Calculated properties

Q: What does r²SCAN give for a (10-10)-cut slab of In5NiY3 (about 13 Å thick (on the ordered crystal's own axes), with Ga for the outermost In)?
A: The N(E) within ~0.2 eV of EF is 0.496 states/eV per atom.

Q: What does optB88-vdW give for Ni3W (space group P6_3/mmc)?
A: The N(E) within ~0.2 eV of EF is 1.001 states/eV per atom.

Q: What does OFR2 give for Hf3CP2 (space group Immm)?
A: The N(E) within ~0.2 eV of EF is 0.343 states/eV per atom.

Q: What does TASK give for Sn2NbTe6 (space group C2/m)?
A: The N(E) within ~0.2 eV of EF is 0.561 states/eV per atom.

Task: estimate the r²SCAN result for PbCo2Fe (space group Fm-3m).
Answer: N(E) within ~0.2 eV of EF 0.168 states/eV per atom, average electron speed at the Fermi level 9.541 10⁵ m/s, spin polarization near the Fermi level 80.69 % and largest atomic spin magnetic moment 3.201 μ_B

Q: What does r²SCAN give for SnAu2Mn (space group Fm-3m)?
A: The N(E) within ~0.2 eV of EF is 0.261 states/eV per atom, the average electron speed at the Fermi level is 9.921 10⁵ m/s, the spin polarization near the Fermi level is -34.26 %, the elastic stiffness coefficient c11 is 94.75 GPa, the elastic stiffness coefficient c12 is 103.9 GPa and the elastic stiffness coefficient c44 is 24.09 GPa.

Q: What does HISS give for the (110) surface of HfRuCoAl (space group F-43m) (8.6 Å film)?
A: The N(E) within ~0.2 eV of EF is 0.240 states/eV per atom.

Task: estimate the LDA result for RuB2 (space group Pmmn) (+0.5% biaxial strain in the (010) plane).
Answer: N(E) within ~0.2 eV of EF 0.223 states/eV per atom

Task: estimate the LDA result for InPtCa2N (space group P4/mmm).
Answer: N(E) within ~0.2 eV of EF 0.645 states/eV per atom

Q: What does AM05 give for SnSi7C2 (space group Imm2)?
A: The N(E) within ~0.2 eV of EF is 0.212 states/eV per atom.

Q: What does WC give for AgPt2PdO6 (space group Cmmm) (+0.8% biaxial strain in the (001) plane)?
A: The N(E) within ~0.2 eV of EF is 0.383 states/eV per atom.

Task: estimate the BEEF-vdW result for Fe5Hg (space group Cmmm).
Answer: N(E) within ~0.2 eV of EF 0.671 states/eV per atom, spin polarization near the Fermi level -42.55 % and largest atomic spin magnetic moment 2.561 μ_B

Q: What does HSE12s give for Ag5Sn (space group R32) (+3.6% biaxial strain in the (10-10) plane) (remark: doubtful: the k-mesh, or the interpolation on it, may be too coarse)?
A: The N(E) within ~0.2 eV of EF is 0.211 states/eV per atom.

Task: estimate the r²SCAN result for BaCu2SnGe (space group I4mm) (+1.2% biaxial strain in the (001) plane).
Answer: N(E) within ~0.2 eV of EF 0.391 states/eV per atom, total energy per atom referenced to zero strain 2.214 meV atom⁻¹ and direction-averaged in-plane stress σip (positive for tension) 1.332 GPa

Task: estimate the r²SCAN result for InAgAuPd (space group Pmmm) (on the lattice of PdAuCuIn).
Answer: N(E) within ~0.2 eV of EF 0.354 states/eV per atom, average electron speed at the Fermi level 8.262 10⁵ m/s, direction-averaged Drude plasma frequency 7.336 eV and ρ × λ (directional average) 9.368 10⁻¹⁶ Ω m²

Q: What does LDA give for Heusler AlNi2Ti?
A: The N(E) within ~0.2 eV of EF is 0.847 states/eV per atom and the average electron speed at the Fermi level is 3.074 10⁵ m/s.

Q: What does r2SCAN+SOC give for Mo2V3Nb4 (space group P-3m1)?
A: The N(E) within ~0.2 eV of EF is 1.102 states/eV per atom.

Q: What does PBEsol give for PdNb2Si2 (space group Immm) (+1.5% uniaxial strain along [100])?
A: The N(E) within ~0.2 eV of EF is 0.332 states/eV per atom, the total energy per atom referenced to zero strain is 2.359 meV atom⁻¹ and the stress along the uniaxial loading direction (positive for tension) is 3.438 GPa.

Q: What does vdW-DF-cx give for Ti2CuB2 (space group P4/mbm)?
A: The N(E) within ~0.2 eV of EF is 0.549 states/eV per atom.

Task: estimate the PBEsol result for beta1-AlCu3.
Answer: N(E) within ~0.2 eV of EF 0.268 states/eV per atom, average electron speed at the Fermi level 11.73 10⁵ m/s, Hill shear modulus 39.15 GPa, Young's modulus (Voigt–Reuss–Hill average) 108.3 GPa, elastic stiffness coefficient c11 158.3 GPa and elastic stiffness coefficient c12 152.2 GPa
Experiment gives AlCu3 (bcc, Im-3m) a Young's modulus of 81.4 GPa (polycrystal, 873 K).

Task: estimate the OFR2 result for Pt3NiTe4 (space group Fmmm) (+2% biaxial strain in the (001) plane).
Answer: N(E) within ~0.2 eV of EF 0.152 states/eV per atom

Task: estimate the PBEsol result for Co6Hf2C (space group Fm-3m) (spins alternating (111) planes).
Answer: N(E) within ~0.2 eV of EF 0.966 states/eV per atom, largest atomic spin magnetic moment 0.000 μ_B and energy relative to the ferromagnetically initialized state 9.66 meV per Co atom

Q: What does r²SCAN give for NbHf3N4 (space group Pmmm)?
A: The N(E) within ~0.2 eV of EF is 0.314 states/eV per atom.

Q: What does LAK give for NbMoPd (space group P4/nmm) (+2% biaxial strain in the (001) plane)?
A: The N(E) within ~0.2 eV of EF is 0.632 states/eV per atom.

Task: estimate the optB86b-vdW result for Sr2CuAuO4 (space group P4/mmm).
Answer: N(E) within ~0.2 eV of EF 0.832 states/eV per atom and largest atomic spin magnetic moment 0.009 μ_B

Q: What does PBEsol give for NiCoSi2 (space group P4mm)?
A: The N(E) within ~0.2 eV of EF is 0.540 states/eV per atom, the average electron speed at the Fermi level is 2.979 10⁵ m/s, the direction-averaged Drude plasma frequency is 4.062 eV, the Drude plasma frequency for light polarized in the basal plane is 3.781 eV, the free-carrier plasma energy in the c direction is 4.572 eV and the ρ × λ (directional average) is 12.75 10⁻¹⁶ Ω m².

Q: What does HSE06 give for Al2Cu (space group I4/mmm)?
A: The N(E) within ~0.2 eV of EF is 0.303 states/eV per atom, the average electron speed at the Fermi level is 13.22 10⁵ m/s, the Hill shear modulus is 18.64 GPa, the Young's modulus (Voigt–Reuss–Hill average) is 52.62 GPa and the polycrystalline Poisson's ratio ν (Hill average) is 0.412.
As measured, Al2Cu (I4/mcm) has a shear modulus of 41.4 GPa (4.2 K, ultrasonic pulse-echo) and a Poisson's ratio of 0.34. As measured, Al2Cu (body-centred tetragonal, I4/mcm) has a Young's modulus of 105 GPa.

Task: estimate the LDA result for a (100) slab of In2Ir2Sr (space group I4/mmm) (6.7 Å film).
Answer: N(E) within ~0.2 eV of EF 0.444 states/eV per atom

Q: What does HSE06 give for YFe2Si2 (space group I4/mmm)?
A: The N(E) within ~0.2 eV of EF is 0.433 states/eV per atom.

Task: estimate the r2SCAN+SOC result for a (001)-cut slab of ScAs (about 14 Å thick).
Answer: N(E) within ~0.2 eV of EF 0.095 states/eV per atom

Task: estimate the r²SCAN result for IrFeCaGe2 (space group I-4m2) (+1.5% biaxial strain in the (100) plane).
Answer: N(E) within ~0.2 eV of EF 0.526 states/eV per atom, spin polarization near the Fermi level -9.09 %, largest atomic spin magnetic moment 2.838 μ_B, total energy per atom referenced to zero strain 4.283 meV atom⁻¹ and direction-averaged in-plane stress σip (positive for tension) 2.575 GPa

Q: What does optB88-vdW give for TiVMoRu (space group F-43m) (on the lattice of TiVMoCo)?
A: The N(E) within ~0.2 eV of EF is 0.738 states/eV per atom and the average electron speed at the Fermi level is 4.240 10⁵ m/s.